DFT results

With DFT (r2SCAN), we obtain for langasite-type barium tantalum gallium silicate (at 300 K) a κph ∥ a of 2.5 W/m·K, a lattice contribution to the b-axis thermal conductivity of 2.5 W/m·K and a lattice part of the thermal conductivity along c of 3.8 W/m·K. With r²SCAN+rVV10, we obtain for InAsTe₃ (space group R3m) a crystal density of 5.81 g/cm^3, a ΔE vs. competing phases of 61 meV per atom and a cohesive energy of 2.78 eV/atom. Calculations on La₂SnSi (space group Amm2) with DFT (r2SCAN) yield a n(La 5d) per atom summed over filled states of 2.2, an occupied La 5d band center relative to the Fermi level of -1.81 eV, a n(La 4f) per atom summed over filled states of 0.1, an occupied La 4f band center relative to the Fermi level of -1.45 eV, a n(Sn 5s) per atom summed over filled states of 1.3 and an occupied Sn 5s band center relative to the Fermi level of -7.35 eV. Calculations on VCoNiZn (space group P4mm) with DFT (r2SCAN) yield a slope of ln(magnetic moment) vs. ln(volume) of 0.45 and a modulus of hydrostatic compression of 181 GPa. With DFT (r2SCAN), we obtain for InAl₄BN₆ (space group Cm) an electron effective mass of 0.32 mₑ. With DFT (r2SCAN), we obtain for CeCo₄Al (space group Cmmm) (remark: the magnetic order is undecided) a maximum local moment m_max of 1.76 Bohr magnetons, a μ_0M_s of 0.00 T and a magnitude of the spin polarization at the Fermi level of 0.00 %. When CeCo4Al (alloy, P6/mmm) is measured, the saturation moment per atom is 0.3333 μB (4 K, magnetisation to 9 T). Calculations on Ta₆CrRu (space group I4/mmm) with DFT (r2SCAN) (remark: metallic, and in good metals electrons carry most of the heat) yield a Pugh's ratio B/G of 2.50, a longitudinal sound velocity of 4.73 km/s, a transverse elastic wave velocity vt of 2.42 km/s, an average sound speed v_avg of 2.71 km/s, a Debye temperature (ΘD) of 316 K and a minimum lattice thermal conductivity of 0.82 W/m·K. With hybrid DFT (HSE06), we obtain for BeHgGe₂As₄ (space group I4̄2m) a cell volume per atom of 22 Å³/atom. With GLLB-SC, we obtain for InGaSSe (space group Pmn21) (-1% biaxial strain in the (001) plane) an orientationally averaged effective hole mass (harmonic average) of 0.750 mₑ. With DFT (r2SCAN), we obtain for CaAl2Ge2O8 (space group P-3) a frequency of the most intense IR-active phonon of 766 cm-1, an IR intensity of the most intense mode of 2619 km/mol, a total IR intensity of 7901 km/mol and a highest polar LO phonon frequency of 1152 cm-1. Calculations on YbCo₃P₂ (space group Pmmn) with DFT (r2SCAN) yield an Yb 5d partial density of states at the Fermi level per eV per Yb atom of 0.28, an Yb 4f partial density of states at the Fermi level per eV per Yb atom of 1.41, a Co 3d partial density of states at the Fermi level per eV per Co atom of 0.55 and a P 3p partial density of states at the Fermi level per eV per P atom of 0.18. With r²SCAN with HSE06 band edges, we obtain for Ag₃Ir deposited on a-SiO₂ (remark: a learned potential made the glass; doubtful) a p-type Schottky barrier of 5.25 eV. With DFT (r2SCAN), we obtain for VPt₉Al₂ (space group P4/mmm) a slope of ln(magnetic moment) vs. ln(volume) of 1.96 and a modulus of hydrostatic compression of 251 GPa. Calculations on a Bi-on-Ge antisite defect (BiGe) in Bi₂GeO₅ (space group Cmc2₁) (in the growth that favours it most) with r²SCAN with HSE06 band edges yield a ΔEf(q = +1) with the Fermi energy at the VBM of 0.73 eV, a ΔEf(q = 0) with the Fermi energy at the VBM of 1.62 eV and a ΔEf(q = -1) with the Fermi energy at the VBM of 2.87 eV. Calculations on Sr₄SnSi₂GeO₁₂ (space group P1) with G0W0+BSE yield a refractive index n at 589 nm with electron-hole interaction of 1.748. Calculations on Fe₂NiPt₃ (space group P4/mmm) with DFT (r2SCAN) yield an optical absorption per unit volume of a small spherical particle in water between 400 and 700 nm of 12 μm²/μm³ and an optical absorption per unit volume of a small spherical particle in water between 700 and 1350 nm of 4.8 μm²/μm³. With DFT (r2SCAN), we obtain for La₂Rh₄AgSb₃ (space group P4̄m2) an ε2 at 3 eV excluding the intraband (Drude) term of 10 and an ε2 at 5 eV excluding the intraband (Drude) term of 6.9. Calculations on Y8GaGe5 (space group I-4) with DFT (r2SCAN) yield a mean Y Bader volume of 17.3 Å³, a mean Ga Bader volume of 34.7 Å³ and a mean Ge Bader volume of 35.0 Å³. With r²SCAN+rVV10, we obtain for Ca4CdO5 (space group I4/m) a K0 of 125 GPa. With DFT (r2SCAN), we obtain for Na₂CeBiS₄ (space group P2/m) a n(Ce 5d) per atom summed over filled states of 1.7, a n(Ce 4f) per atom summed over filled states of 1.2, a Ce 4f-band center vs. VBM (occupied states) of -0.34 eV, a n(Bi 6s) per atom summed over filled states of 2.0, a Bi 6s-band center vs. VBM (occupied states) of -11.16 eV and a n(Bi 6p) per atom summed over filled states of 2.1. Calculations on InGa₄AlSb₆ (space group P3m1) with DFT (r2SCAN) yield a lattice constant a of 4.391 Å, a cell length c of 21.55 Å, a crystal density of 5.312 g/cm^3 and an average nearest-neighbor distance of 2.671 Å. With DFT (r2SCAN), we obtain for ScCoGe (space group Pnma) an absolute value of the nuclear quadrupole coupling constant of cobalt of 54.6 MHz, a highest-frequency Co NQR line of 11.1 MHz, a principal component of the electric field gradient at the germanium site of 4.69 ×10²¹ V/m², a quadrupole asymmetry parameter for germanium of 0.87, an absolute value of the nuclear quadrupole coupling constant of germanium of 22.2 MHz and a highest-frequency Ge NQR line of 3.47 MHz. With r²SCAN+U, we obtain for NaNi3(CO3)4 (space group R32) a local magnetic moment on Ni of 1.65 Bohr magnetons. Calculations on a neutral Ni vacancy (VNi) in Sc₂NiPtC (space group P4/mmm) (Ni-rich) with DFT (r2SCAN) yield an unrelaxed formation energy E_f of 2.83 eV and a total magnetic moment change ΔM of 0.0 Bohr magnetons. Calculations on K₂NaO(NO₂) (space group I4cm) with hybrid DFT (HSE06) yield a calculated minimum vertical gap between the valence and conduction bands of 1.89 eV and a calculated SOC-corrected band gap of 1.84 eV. With DFT (r2SCAN), we obtain for pyrite-type magnesium difluoride a constant-volume specific heat (Cv, 298 K) of 0.973 kJ/(kg K). Calculations on a Se-on-Cd antisite defect (SeCd) in Cd₃Te₂Se (space group Cc) (site 4a at 0.0 0.24 0.52, in the growth that favours it most) with r²SCAN+rVV10 with HSE06 band edges (remark: further charges may be stable) yield a midgap formation energy of 1.93 eV. Calculations on Al on the Mg site (AlMg) in Cu₂MgSiSe₂S₂ (space group Fmm2) with DD-RSH-CAM (remark: further charges may be stable) yield a charge-state transition level (0/+1) referenced to the VBM of 2.39 eV, a charge-state transition level (0/+1) under the CBM of 0.61 eV, a charge-state transition level (-1/0) referenced to the VBM of 2.66 eV and a charge-state transition level (-1/0) under the CBM of 0.34 eV. With HSE06 + spin-orbit coupling, we obtain for BiGeTe3 (space group P-31m) an intrinsic thermopower at 300 K with a scattering rate proportional to the density of states of -130 μV/K, an intrinsic thermopower at 600 K with a scattering rate proportional to the density of states of -102 μV/K and an intrinsic thermopower at 900 K with a scattering rate proportional to the density of states of -83 μV/K. Calculations on BaPd₂As₂ (space group P2₁/m) with DFT (r2SCAN) yield a ħω_p (intraband, unscreened) of 4.05 eV, a minimum unscreened plasma energy over polarizations of 1.52 eV, an energy of the lowest plasmon mode of 12.59 eV, a plasmonic figure of merit −ε′/ε″ at 633 nm of 0.63, an αs (opaque sample) of 42 % and a visible light transmission (VLT) through a 10 nm film of 55 %. Calculations on Ba₂CdAsP (space group Cmc2₁) with r²SCAN+rVV10 shifted to the HSE06 gap yield a calculated absorption onset relative to the band gap of 0.20 eV, a direct optical absorption onset E_onset at 10 μm⁻¹ of 2.28 eV, an α_dir(589 nm) of 7.1 per μm and a limiting efficiency of a 0.5-micrometre-thick solar cell based on the direct absorption spectrum of 27.3 %. Calculations on the LaPtO₃(110) surface (space group Pbcm) (terminated by 2 O over La) with DFT (r2SCAN) yield a local magnetic moment of the topmost Pt atoms of 0.38 Bohr magnetons.